When Hf<sub>4</sub>NiSi (space group I422) is calculated with r²SCAN, the unscreened intraband plasma energy is 3.02 eV, the minimum unscreened ħω_p over polarizations is 2.66 eV, the energy of the lowest plasmon mode is 17.30 eV, the LSPR quality factor −ε′/ε″ (λ = 633 nm) is 0.40, the total solar absorptance of an opaque surface is 40 % and the T<sub>lum</sub> (film thickness 10 nm) is 33 %. We ran r²SCAN on AuGa (space group Pnma) and found that its unscreened intraband plasma energy is 6.31 eV, its minimum unscreened ħω_p over polarizations is 5.21 eV, its energy of the lowest plasmon mode is 12.31 eV, its LSPR quality factor −ε′/ε″ (λ = 633 nm) is 0.63, its total solar absorptance of an opaque surface is 27 % and its T<sub>lum</sub> (film thickness 10 nm) is 13 %. When AlGa<sub>3</sub>Ni<sub>3</sub>Pd (space group R3) is calculated with r²SCAN, the unscreened intraband plasma energy is 3.43 eV, the minimum unscreened ħω_p over polarizations is 3.18 eV, the energy of the lowest plasmon mode is 17.45 eV, the total solar absorptance of an opaque surface is 44 %, the T<sub>lum</sub> (film thickness 10 nm) is 21 % and the width of the hyperbolic frequency range is 0.00 eV. We ran r²SCAN on Hf2Rh2Sn (space group P4/mbm) and found that its unscreened intraband plasma energy is 3.29 eV, its minimum unscreened ħω_p over polarizations is 2.66 eV, its energy of the lowest plasmon mode is 15.92 eV, its total solar absorptance of an opaque surface is 42 %, its T<sub>lum</sub> (film thickness 10 nm) is 24 % and its width of the hyperbolic frequency range is 0.00 eV. We ran r²SCAN on AlC<sub>2</sub>Mn<sub>2</sub>Ti (space group P6<sub>3</sub>/mmc) and found that its unscreened intraband plasma energy is 2.76 eV, its minimum unscreened ħω_p over polarizations is 0.90 eV, its energy of the lowest plasmon mode is 13.09 eV, its total solar absorptance of an opaque surface is 47 %, its T<sub>lum</sub> (film thickness 10 nm) is 19 % and its width of the hyperbolic frequency range is 0.00 eV. When Cu<sub>2</sub>LaPt (space group R3m) is calculated with r²SCAN, the unscreened intraband plasma energy is 4.01 eV, the minimum unscreened ħω_p over polarizations is 2.65 eV, the energy of the lowest plasmon mode is 8.80 eV, the LSPR quality factor −ε′/ε″ (λ = 633 nm) is 0.34, the total solar absorptance of an opaque surface is 41 % and the T<sub>lum</sub> (film thickness 10 nm) is 30 %. We ran r²SCAN on Rh4IrGa5 (space group P4/mmm) and found that its unscreened intraband plasma energy is 4.86 eV, its minimum unscreened ħω_p over polarizations is 4.53 eV, its energy of the lowest plasmon mode is 19.53 eV, its total solar absorptance of an opaque surface is 47 %, its T<sub>lum</sub> (film thickness 10 nm) is 27 % and its width of the hyperbolic frequency range is 0.00 eV. When CaNi<sub>4</sub>P<sub>2</sub>Sb (space group P4/mmm) is calculated with r²SCAN, the unscreened intraband plasma energy is 4.54 eV, the minimum unscreened ħω_p over polarizations is 4.49 eV, the energy of the lowest plasmon mode is 17.50 eV, the total solar absorptance of an opaque surface is 45 %, the T<sub>lum</sub> (film thickness 10 nm) is 38 % and the width of the hyperbolic frequency range is 0.00 eV. We ran r2SCAN+rVV10 on Ag<sub>2</sub>CdCl<sub>9</sub>Cs<sub>3</sub> (space group P-3m1) and found that its unscreened intraband plasma energy is 1.65 eV, its minimum unscreened ħω_p over polarizations is 1.41 eV, its energy of the lowest plasmon mode is 1.76 eV, its width of the transparency window above the plasmon is 3.47 eV, its total solar absorptance of an opaque surface is 70 % and its T<sub>lum</sub> (film thickness 10 nm) is 93 %. We ran r²SCAN on Ag<sub>2</sub>FPd (space group P4/mmm) and found that its unscreened intraband plasma energy is 4.58 eV, its minimum unscreened ħω_p over polarizations is 2.23 eV, its interband threshold energy E<sub>ib</sub> is 0.54 eV, its total solar absorptance of an opaque surface is 51 %, its T<sub>lum</sub> (film thickness 10 nm) is 42 % and its width of the hyperbolic frequency range is 0.53 eV. We ran r²SCAN on NTi<sub>2</sub>Zn (space group Cmcm) and found that its unscreened intraband plasma energy is 3.08 eV, its minimum unscreened ħω_p over polarizations is 2.47 eV, its energy of the lowest plasmon mode is 15.73 eV, its total solar absorptance of an opaque surface is 45 %, its T<sub>lum</sub> (film thickness 10 nm) is 23 % and its width of the hyperbolic frequency range is 0.00 eV. When FeIrRuSi (space group F-43m) is calculated with r²SCAN, the unscreened intraband plasma energy is 4.17 eV, the energy of the lowest plasmon mode is 20.43 eV, the total solar absorptance of an opaque surface is 50 %, the T<sub>lum</sub> (film thickness 10 nm) is 16 % and the absorptive part ε<sub>2</sub> of the interband dielectric function averaged from 800 to 2500 nm is 14. We ran r²SCAN on AlCo<sub>2</sub>Y<sub>2</sub> (space group Immm) and found that its unscreened intraband plasma energy is 3.44 eV, its minimum unscreened ħω_p over polarizations is 2.76 eV, its energy of the lowest plasmon mode is 13.96 eV, its LSPR quality factor −ε′/ε″ (λ = 633 nm) is 0.08, its total solar absorptance of an opaque surface is 44 % and its T<sub>lum</sub> (film thickness 10 nm) is 26 %. When As<sub>4</sub>La<sub>5</sub>Se (space group C2/m) is calculated with r2SCAN+rVV10, the unscreened intraband plasma energy is 3.06 eV, the minimum unscreened ħω_p over polarizations is 3.00 eV, the energy of the lowest plasmon mode is 0.94 eV, the interband threshold energy E<sub>ib</sub> is 1.41 eV, the width of the transparency window above the plasmon is 0.47 eV and the total solar absorptance of an opaque surface is 67 %. When ScRuIrGa (space group F-43m) is calculated with r²SCAN, the unscreened intraband plasma energy is 4.82 eV, the energy of the lowest plasmon mode is 15.03 eV, the total solar absorptance of an opaque surface is 47 %, the T<sub>lum</sub> (film thickness 10 nm) is 26 % and the absorptive part ε<sub>2</sub> of the interband dielectric function averaged from 800 to 2500 nm is 23. When As<sub>3</sub>Mo<sub>3</sub>Rb<sub>2</sub> (space group P-6m2) is calculated with r2SCAN+rVV10, the unscreened intraband plasma energy is 1.56 eV, the minimum unscreened ħω_p over polarizations is 0.62 eV, the energy of the lowest plasmon mode is 0.63 eV, the width of the transparency window above the plasmon is 0.00 eV, the total solar absorptance of an opaque surface is 62 % and the T<sub>lum</sub> (film thickness 10 nm) is 25 %. When AlHf<sub>2</sub>Mo (space group P4/mmm) is calculated with r²SCAN, the unscreened intraband plasma energy is 4.45 eV, the minimum unscreened ħω_p over polarizations is 3.92 eV, the energy of the lowest plasmon mode is 17.55 eV, the total solar absorptance of an opaque surface is 46 %, the T<sub>lum</sub> (film thickness 10 nm) is 21 % and the width of the hyperbolic frequency range is 0.00 eV. When PtGa2Al6 (space group Immm) is calculated with r²SCAN, the unscreened intraband plasma energy is 4.79 eV, the minimum unscreened ħω_p over polarizations is 4.15 eV, the energy of the lowest plasmon mode is 15.58 eV, the total solar absorptance of an opaque surface is 42 %, the T<sub>lum</sub> (film thickness 10 nm) is 12 % and the width of the hyperbolic frequency range is 0.00 eV. When La<sub>6</sub>P<sub>5</sub>Se (space group C2/m) is calculated with r2SCAN+rVV10, the unscreened intraband plasma energy is 2.92 eV, the energy of the lowest plasmon mode is 0.91 eV, the width of the transparency window above the plasmon is 0.46 eV, the total solar absorptance of an opaque surface is 68 %, the T<sub>lum</sub> (film thickness 10 nm) is 49 % and the width of the hyperbolic frequency range is 0.00 eV. When Ag<sub>7</sub>Cu<sub>2</sub>Pd<sub>2</sub> (space group C2/m) is calculated with r²SCAN, the unscreened intraband plasma energy is 6.30 eV, the minimum unscreened ħω_p over polarizations is 5.96 eV, the LSPR quality factor −ε′/ε″ (λ = 633 nm) is 0.74, the total solar absorptance of an opaque surface is 29 %, the T<sub>lum</sub> (film thickness 10 nm) is 36 % and the width of the hyperbolic frequency range is 0.00 eV. When Hf<sub>4</sub>N<sub>4</sub>Zr (space group I4/m) is calculated with r²SCAN, the unscreened intraband plasma energy is 4.55 eV, the minimum unscreened ħω_p over polarizations is 4.09 eV, the energy of the lowest plasmon mode is 18.89 eV, the LSPR quality factor −ε′/ε″ (λ = 633 nm) is 0.16, the total solar absorptance of an opaque surface is 37 % and the T<sub>lum</sub> (film thickness 10 nm) is 24 %. We ran r²SCAN on Ca2Pt4InGe3 (space group P-4m2) and found that its unscreened intraband plasma energy is 4.64 eV, its minimum unscreened ħω_p over polarizations is 3.08 eV, its energy of the lowest plasmon mode is 14.17 eV, its LSPR quality factor −ε′/ε″ (λ = 633 nm) is 0.64, its total solar absorptance of an opaque surface is 36 % and its T<sub>lum</sub> (film thickness 10 nm) is 37 %. We ran r²SCAN on Co<sub>3</sub>CrTi<sub>4</sub> (space group P4/mmm) and found that its unscreened intraband plasma energy is 3.60 eV, its minimum unscreened ħω_p over polarizations is 2.67 eV, its energy of the lowest plasmon mode is 16.54 eV, its total solar absorptance of an opaque surface is 47 %, its T<sub>lum</sub> (film thickness 10 nm) is 18 % and its width of the hyperbolic frequency range is 0.00 eV. When Au<sub>5</sub>CuZn<sub>4</sub> (space group P4/mmm) is calculated with r²SCAN, the unscreened intraband plasma energy is 8.92 eV, the minimum unscreened ħω_p over polarizations is 8.64 eV, the LSPR quality factor −ε′/ε″ (λ = 633 nm) is 2.1, the total solar absorptance of an opaque surface is 17 %, the T<sub>lum</sub> (film thickness 10 nm) is 37 % and the width of the hyperbolic frequency range is 0.00 eV. We ran r²SCAN on CaPd<sub>4</sub>Sr<sub>2</sub>Zn<sub>3</sub> (space group P-4m2) and found that its unscreened intraband plasma energy is 3.80 eV, its minimum unscreened ħω_p over polarizations is 3.63 eV, its energy of the lowest plasmon mode is 6.79 eV, its LSPR quality factor −ε′/ε″ (λ = 633 nm) is 0.70, its total solar absorptance of an opaque surface is 37 % and its T<sub>lum</sub> (film thickness 10 nm) is 38 %. We ran r2SCAN+rVV10 on IrS<sub>3</sub>Sn (space group P2<sub>1</sub>/m) and found that its unscreened intraband plasma energy is 1.54 eV, its minimum unscreened ħω_p over polarizations is 1.18 eV, its energy of the lowest plasmon mode is 20.12 eV, its interband threshold energy E<sub>ib</sub> is 0.46 eV, its total solar absorptance of an opaque surface is 60 % and its T<sub>lum</sub> (film thickness 10 nm) is 35 %. When MgRu<sub>2</sub>Sn (space group Fm-3m) is calculated with r²SCAN, the unscreened intraband plasma energy is 6.52 eV, the energy of the lowest plasmon mode is 17.94 eV, the total solar absorptance of an opaque surface is 40 %, the T<sub>lum</sub> (film thickness 10 nm) is 35 % and the absorptive part ε<sub>2</sub> of the interband dielectric function averaged from 800 to 2500 nm is 4.9. We ran r²SCAN on Au2InAl (space group R-3m) and found that its unscreened intraband plasma energy is 7.84 eV, its minimum unscreened ħω_p over polarizations is 7.53 eV, its energy of the lowest plasmon mode is 12.48 eV, its LSPR quality factor −ε′/ε″ (λ = 633 nm) is 1.2, its total solar absorptance of an opaque surface is 19 % and its T<sub>lum</sub> (film thickness 10 nm) is 19 %. When AgMgZn<sub>4</sub> (space group F-43m) is calculated with r²SCAN, the unscreened intraband plasma energy is 6.28 eV, the energy of the lowest plasmon mode is 11.44 eV, the LSPR quality factor −ε′/ε″ (λ = 633 nm) is 0.22, the total solar absorptance of an opaque surface is 29 %, the T<sub>lum</sub> (film thickness 10 nm) is 9 % and the absorptive part ε<sub>2</sub> of the interband dielectric function averaged from 800 to 2500 nm is 34. When Ga<sub>5</sub>Pd<sub>5</sub>Sr<sub>2</sub> (space group Pmmm) is calculated with r²SCAN, the unscreened intraband plasma energy is 4.69 eV, the minimum unscreened ħω_p over polarizations is 4.06 eV, the energy of the lowest plasmon mode is 12.91 eV, the LSPR quality factor −ε′/ε″ (λ = 633 nm) is 0.82, the total solar absorptance of an opaque surface is 32 % and the T<sub>lum</sub> (film thickness 10 nm) is 40 %. When lutetium dodecaboride (LuB<sub>12</sub>) (space group Fm-3m) is calculated with r²SCAN, the unscreened intraband plasma energy is 5.45 eV, the energy of the lowest plasmon mode is 1.58 eV, the width of the transparency window above the plasmon is 0.00 eV, the total solar absorptance of an opaque surface is 51 %, the T<sub>lum</sub> (film thickness 10 nm) is 47 % and the absorptive part ε<sub>2</sub> of the interband dielectric function averaged from 800 to 2500 nm is 4.5. When it is measured, the plasma energy is 4.9 eV (fit to optical spectra). We ran r²SCAN on Ag<sub>3</sub>Sb<sub>3</sub>ScSe<sub>8</sub> (space group R-3m) and found that its unscreened intraband plasma energy is 2.88 eV, its minimum unscreened ħω_p over polarizations is 2.48 eV, its energy of the lowest plasmon mode is 0.78 eV, its width of the transparency window above the plasmon is 0.00 eV, its total solar absorptance of an opaque surface is 54 % and its T<sub>lum</sub> (film thickness 10 nm) is 20 %.